crystal  space group  case  method  remark  result  experimental value
NiCr11S16  P-1  -  r²SCAN  -  saturation magnetization 0.55 T; Fermi-level spin polarization 100 %  -
LiSCN  Pnma  -  HSE  -  calculated energy gap 4.68 eV  -
orthorhombic AgNiF3  Cmcm  -  r2SCAN+U  -  V/N 12.1 Å³/atom  -
CuAl3Sb2Se2  P-4m2  (001) surface  r²SCAN  -  VBM depth below vacuum 5.48 eV  -
Nb6Mo5Ga  Immm  -  r²SCAN  -  nearest-neighbour bond length d(Nb–Mo) 2.75 Å; nearest-neighbour bond length d(Nb–Ga) 2.81 Å  -
Ag4NiIn3  P2/m  -  r²SCAN  -  density of electronic states g(E) within roughly 0.2 eV on either side of the Fermi level 0.309 states/eV per atom  -
tetragonal FeRh4Zn2Sn  P4/mmm  -  r²SCAN  -  ε2 at 3 eV excluding the intraband (Drude) term 16; ε2 at 5 eV excluding the intraband (Drude) term 6.7  -
tetragonal Zr3Ga2(201) surface  P4/mbm  Ga-terminated, with Zr beneath  r²SCAN  -  E_vac − EF 4.21 eV  -
tetragonal Ca2Rh4ZnGa3(100) surface  P-4m2  CaRh2Ga2-terminated, with CaRh2ZnGa beneath and, on the other side, CaRh2ZnGa-terminated, with CaRh2Ga2 beneath  r²SCAN  -  mean surface excess energy per unit area 1.37 J/m^2; mean direction-averaged surface stress (tensile positive) 0.8 N/m  -
orthorhombic YCoAl2  Cmcm  under uniaxial strain of +1% in the [100] direction  PET-OMat-S (machine-learned potential)  -  min. optical phonon freq. at Γ (imag. as negative) 113.7 cm^-1  -
V12Al3Ge  Pmmm  -  r²SCAN  -  Vzz(Ge) 0.83 ×10²¹ V/m²; Ge quadrupolar asymmetry parameter ηQ 0.67; magnitude of CQ(Ge) 3.93 MHz; highest ν_NQR(Ge) 0.631 MHz  -
HfS2 monolayer contacted by 1T-TaSe2  -  -  r2SCAN+rVV10  -  work per unit area to rigidly separate the interface 0.252 J/m^2; equilibrium interlayer distance deq 3.35 Å; contact work function 4.84 eV  -
CaAcBiTe  R3m  -  r2SCAN+rVV10  -  density-of-states mass of conduction electrons 0.81 m0; effective density of states at the conduction band edge at 300 K 1.8e+19 per cm³; splitting between the lowest and second-lowest conduction bands 2.26 eV; hole effective mass 0.55 m0; hole DOS effective mass 0.81 m0; effective valence band density of states (300 K) 1.8e+19 per cm³  -
NaSc3Se4  P63/mmc  (0001) surface  r²SCAN  -  surface formation energy 0.53 J/m^2  -
tetragonal SnTe2  I-42d  -  r2SCAN+rVV10  -  average Sn Bader charge 0.77 e; average Te Bader charge -0.39 e  -
tetragonal LaYS2F2  P4mm  electrons  r2SCAN with spin–orbit coupling  -  Seebeck coefficient at 600 K and a carrier concentration of 1e+18 cm⁻³ -496 uV/K; Seebeck coefficient at 600 K and a carrier concentration of 1e+19 cm⁻³ -301 uV/K; Seebeck coefficient at 600 K and a carrier concentration of 1e+20 cm⁻³ -126 uV/K  -
trigonal Al6P2AsSb3  P3m1  -  AM05  doubtful  average electron effective mass 0.38 m0  -
TiMn2Ga5  I4/mmm  -  PBEsol+DMFT at 600 K with a fixed double counting  -  magnetic-ion character at the poorer band edge in DMFT, set to 0 if gapless or if a wide band determines the gap 0.00 %; average long-lived magnetic moment of the Mn atoms from DMFT 2.71 Bohr magnetons  -
rhombohedral TlSbTe2  R-3m  -  r2SCAN+rVV10  -  average vibrational frequency of the thallium atoms 44 cm^-1; average vibrational frequency of the antimony atoms 78 cm^-1; average vibrational frequency of the tellurium atoms 85 cm^-1  -
rhombohedral Pd3Au3Te8  R-3m  -  r2SCAN+rVV10  -  ⟨ε2^inter⟩ (800–2500 nm) 40  -
trigonal CaMg2Bi2  P-3m1  using the r2SCAN-rVV10 relaxed structure  CAM-B3LYP  -  calculated smallest direct band-gap energy Eg,dir 3.34 eV  -
KSnO(PO4)  Pna21  Al on Sn's site, site 4a at 0.25 0.75 0.8  r2SCAN with HSE06 band edges  -  free-to-bound emission linewidth at 300 K (electron capture in charge state 0) 0.64 eV  -
pyrite-type MgF2  -  In dopant on a Mg site (In_Mg)  r2SCAN, against HSE06's band edges  -  donor ionization energy 2.58 eV; defect acceptor level above the valence band edge 6.91 eV; depth of the defect's deepest level from the nearer band edge 2.58 eV; defect emission peak energy 4.62 eV; classical barrier for nonradiative carrier capture 2.44 eV  -
CaGaAl2  Pnma  -  r²SCAN  -  unscreened Drude plasma frequency ħω_p 3.23 eV; lowest unscreened intraband plasma energy over electric-field directions 1.84 eV; energy of the lowest-lying plasmon 13.21 eV; solar-weighted absorptance of an optically thick sample 44 %; visible light transmission (VLT) through a 10 nm film 17 %; hyperbolic bandwidth 0.11 eV  -
orthorhombic Ba2AgNpS5  Cmc21  -  r2SCAN+rVV10  -  average electron effective mass 8.50 m0  -
Hf6FeAs2  P-62m  -  r²SCAN  -  DOS at the Fermi level (SOC included) 0.58 per eV per atom  -
trigonal BaCaAg2Zn2(11-20) surface  P-3m1  4.7 Å slab  HSE  -  E_vac − EF 3.10 eV  -
hexagonal Li3Sb  P63/mmc  +1.2% biaxial strain parallel to (0001)  optB88-vdW  -  V/N 20.4 Å³/atom  unstrained Li3Sb (P63/mmc): volume = 19.88 Å³/atom (diffraction)
tetragonal Al4TaC5  I4/m  -  r2SCAN+SOC  -  density of electronic states g(E) within roughly 0.2 eV on either side of the Fermi level 0.467 states/eV per atom  -
NaBr·2H2O  P21/c  (100) surface, ending in 2 H over Br  r2SCAN+rVV10  -  energy of occupied surface states above the valence band maximum 0.33 eV; directionally averaged tensile surface stress 0.3 N/m  -
tetragonal PbSbSe2F  P4/nmm  -  r2SCAN+rVV10  -  electron eff. mass (ab plane) 0.10 m0; electron effective mass along c 15 m0  -
trigonal BiPtSbO6  P312  -  Meep, on r2SCAN+rVV10 with the gap of HSE06  -  193 nm extinction ratio as a wire-grid polarizer 37.2 dB; wire-grid transmission for the passed polarisation at 193 nm 21 %  -